DFT results

orthorhombic Nb₂Co₃Al [Cmmm]
functional: r²SCAN
atomic volume: 13.1 A^3/atom

rhombohedral In₄PAsSb₂ [R3m]
functional: r2SCAN+rVV10+SOC
atomic volume: 30.6 A^3/atom

hexagonal Ti₄InC₂Se [P6̄m2]
functional: DFT-LDA
atomic volume: 13.6 A^3/atom

hexagonal lead(II) telluride [P6₃/mmc], under biaxial strain of -1.2% in the (112̄0) plane
functional: LC-ωPBE+SOC
atomic volume: 33.6 A^3/atom
experiment: unstrained PbTe (Fm-3m): volume 33.36 Å³/atom (120 K, diffraction)

TaAl5 [P4/mmm]
functional: HSEsol+SOC
atomic volume: 16.2 A^3/atom

ScZrTe [P4/nmm]
functional: MACE-MPA-0 (machine-learned potential)
atomic volume: 22.7 A^3/atom

orthorhombic HfZrTi₆N₈ [Fmmm]
functional: r²SCAN
atomic volume: 10.2 A^3/atom

tetragonal BaPtZn₂Ga [I4mm]
functional: r2SCAN+SOC
atomic volume: 21.4 A^3/atom

tetragonal YIr₂Pt₅Al₄ [I4/mmm]
functional: r²SCAN
atomic volume: 15.0 A^3/atom

CsBi2F7 [Cmmm], +1.5% uniaxial strain along [001]
functional: optB88-vdW
atomic volume: 20.4 A^3/atom

AcCo2Si2 [I4/mmm]
functional: r²SCAN
atomic volume: 17.6 A^3/atom

triclinic C₁₃H₁₄ClN₃O₃ [P1̄]
functional: r2SCAN+rVV10
atomic volume: 9.1 A^3/atom

pseudowollastonite-type strontium germanate
functional: r2SCAN+rVV10
atomic volume: 15.8 A^3/atom
experiment: volume 15.91 Å³/atom (293 K, diffraction)

rhombohedral ScInF₆ [R3̄]
functional: r²SCAN
atomic volume: 15.3 A^3/atom

MnS [I-4m2]
functional: HSE
atomic volume: 22.2 A^3/atom
experiment: MnS (F-43m): volume 21.95 Å³/atom (diffraction)

hexagonal Mg₂CoSn [P6₃/mmc], under biaxial strain of +1% in the (0001) plane
functional: r²SCAN
atomic volume: 18.3 A^3/atom